* LuPtAs (P6_3/mmc): DFT (r2SCAN) reflectance (450 nm) 40 %, reflectance (550 nm) 41 %, reflectance (633 nm) 50 %, reflectance (650 nm) 50 %
* TiBe12 (I4/mmm): vdW-DF-cx isotropic shear modulus 133 GPa, isotropic Young's modulus 292 GPa, isotropic Poisson's ratio 0.101, elastic constant C11 345 GPa, elastic constant C12 -1.9 GPa, elastic constant C13 31.8 GPa; vs expt.: shear modulus = 128 GPa (D2b), Young's modulus = 294.9 GPa (polycrystal, nanoindentation), Poisson's ratio = 0.099 (D2b)
* AlGeO3 (P-31m), N_O, at the chemical potential limit most favorable to the defect: r²SCAN with HSE06 band edges formation energy with Fermi level in mid gap 3.03 eV
* Ba2NdSbO6 (R-3), N on O's site, in the growth that favours it most: r²SCAN with HSE06 band edges (remark: further charges may be stable) formation energy with Fermi level at valence band top (charge +1) 1.49 eV, formation energy with Fermi level at valence band top (charge 0) 2.95 eV, formation energy with Fermi level at valence band top (charge -1) 5.27 eV
* corundum-type In2O3 (R-3c): r²SCAN with HSE06 band edges p type limit above valence band 0.95 eV, n type limit below conduction band -2.10 eV
* La2Zn17 (R-3m): DFT (r2SCAN) (remark: metallic, and in good metals electrons carry most of the heat) electronic thermal conductivity by Wiedemann Franz at 300 K 36 W/(m K), bulk over shear modulus 1.47, longitudinal sound speed 4.73 km/s, transverse sound speed 2.83 km/s, mean sound speed 3.13 km/s, Debye temperature 368 K, minimum lattice thermal conductivity 0.90 W/(m K)
* Co2Fe5Ni5 (C2/m): EAM (force field) (remark: doubtful: it relaxed to a cell whose proportions differ from the given one's by over 8%) lowest optical phonon at the zone centre (negative if imaginary) 140.9 cm⁻¹
* Hg4InBr (P-1): DFT (r2SCAN) states at the Fermi level per eV per atom of its element (Hg 5d) 0.002, states at the Fermi level per eV per atom of its element (In 5s) 0.023, states at the Fermi level per eV per atom of its element (In 5p) 0.23, states at the Fermi level per eV per atom of its element (Br 4p) 0.057
* ordered InP0.8Sb0.2 (Cm), under uniaxial strain of +1% in the [100] direction: Hartree-Fock volume 28.6 Å³/atom
* LuScVFe3(201) (P2_13): DFT (r2SCAN) surface energy 2.02 J/m2
* TlMgCrF6 (Ima2): r²SCAN+U net magnetic moment 0.00 μB/atom
* PdPt2NiGe2 (P3m1), under uniaxial strain of +3% in the [1-100] direction: OFR2 density of states within about 0.2 eV of the Fermi level 0.396 states/eV per atom
* Be2Si2AsP3 (C2), electrons in the conduction band: r²SCAN + SOC highest power factor over relaxation time (300 K) 7.3 ×10¹⁰ W/(m K² s), highest power factor over relaxation time (600 K) 27 ×10¹⁰ W/(m K² s), highest power factor over relaxation time (900 K) 56 ×10¹⁰ W/(m K² s)
* Ti5WFe4 (P4/mmm), pressurized to 4 GPa: DFT (r2SCAN) bulk modulus 219 GPa
* ScHf3N2 (P-3m1): hybrid DFT (HSE06) computed band gap 0.00 eV
* Na2Lu3(TeO3)4I3 (P2/c): r²SCAN shifted to the HSE06 gap refractive index at long wavelengths 2.18, electronic permittivity 4.75, refractive index at 589 nm 2.28, birefringence at long wavelengths 0.021, birefringence at 589 nm 0.032, Abbe number 15
* IrSbAs (P2_1/c), O_As, at the chemical potential limit most favorable to the defect: r²SCAN with HSE06 band edges formation energy with Fermi level at valence band top (charge +1) 1.64 eV, formation energy with Fermi level at valence band top (charge 0) 2.61 eV, formation energy with Fermi level at valence band top (charge -1) 2.90 eV
* Sr2Sb2O7 (Imma): r²SCAN+D4 computed smallest direct gap 2.653 eV
* amorphous La2O3, B_i, averaged over sites, EF = E_VBM, μ_B from α-rhombohedral B: DFT (r2SCAN) (remark: the same calculation in HSE06 failed its lab check; a learned potential made the glass) formation energy (charge +3) -8.14 eV, formation energy (charge +2) -5.08 eV, formation energy (charge +1) -1.95 eV
* YRhZn11 (C2/m): DFT (r2SCAN) elastic constant (C44) 78.2 GPa, elastic constant (C55) 52.4 GPa, elastic constant (C66) 41.9 GPa, elastic constant (C15) -2.8 GPa, elastic constant (C25) -0.6 GPa, elastic constant (C35) 9.7 GPa
* NbCoGe (Pnma): DFT (r2SCAN) bulk modulus 189 GPa
* Ta2RhPt (I4/mmm): DFT (r2SCAN) mean Bader charge (Ta) 1.13 e, mean Bader charge (Rh) -0.86 e, mean Bader charge (Pt) -1.40 e
* SrB2PtO6 (R-3), -3.6% biaxial strain in the (0001) plane: hybrid DFT (HSE06) lattice constant a 4.681 Å, lattice constant c 17.69 Å, density 5.941 g/cm³, mean distance to the nearest neighbour 1.539 Å, shortest distance from Pt to its first shell of neighbours 1.984 Å, longest distance from Pt to its first shell of neighbours 1.984 Å
* CsBaNbS4 (P2_1/m): DFT (r2SCAN) net magnetic moment 0.00 μB/atom
* Ti5PtZn4 (P4/mmm): DFT (r2SCAN) shear modulus 40.9 GPa, Young's modulus 111 GPa, Poisson ratio 0.36, density 7.51 g/cm³, hydrostatic bulk modulus 130 GPa, universal anisotropy index 9.5
* Cs2RbAgCl4 (Cmcm): r²SCAN+rVV10 mean electron effective mass 0.55 m_e
* NaLiCuBr3 (P21/m): r²SCAN shifted to the HSE06 gap refractive index at long wavelengths 1.81, electronic permittivity 3.28, refractive index at 589 nm 1.85, birefringence at long wavelengths 0.025, birefringence at 589 nm 0.031, Abbe number 30
* RhGeF6 (P-1): r²SCAN shifted to the HSE06 gap onset of direct absorption at 1 per μm 3.38 eV, computed onset above band gap 0.12 eV, onset of direct absorption at 10 per μm 6.98 eV, direct absorption at 589 nm 0.00 per μm, efficiency of an ideal solar cell 0.5 μm thick by direct absorption 1.7 %
* Fe5Ge (Cmmm): DFT (r2SCAN) mean Bader charge (Fe) 0.08 e, mean Bader charge (Ge) -0.42 e
* Fe12NiPd3 (Pm-3m): DFT (r2SCAN) density 8.649 g/cm³, mean distance to the nearest neighbour 2.511 Å, lattice constant a 5.860 Å, mean distance from the Pd site to its 8 nearest neighbours 2.555 Å
* TiVGaN (P-3m1): DFT (r2SCAN) phonon-limited resistivity at 300 K along the best direction in r2SCAN, with any correction for spin-orbit coupling 19.88 μΩ cm
* CuGa2AsSe2 (Cmc2_1): DFT (r2SCAN) formation energy -0.43 eV/atom